For chlorine, the first electron affinity is 3.61 eV.

The first electron affinity of dysprosium is 0.015 eV.

In the gas phase, lutetium has a first electron affinity of 0.24 eV as a free atom.

The first electron affinity of the aluminum atom is 0.43 eV.

What is the first electron affinity of thorium? It is 0.61 eV.

Osmium's first electron affinity is 1.08 eV.

Cadmium has no positive first electron affinity: its atomic anion is unbound.

Astatine's first electron affinity is 2.42 eV.

Thallium's first electron affinity is 0.32 eV.

The measured first electron affinity of praseodymium is 0.11 eV.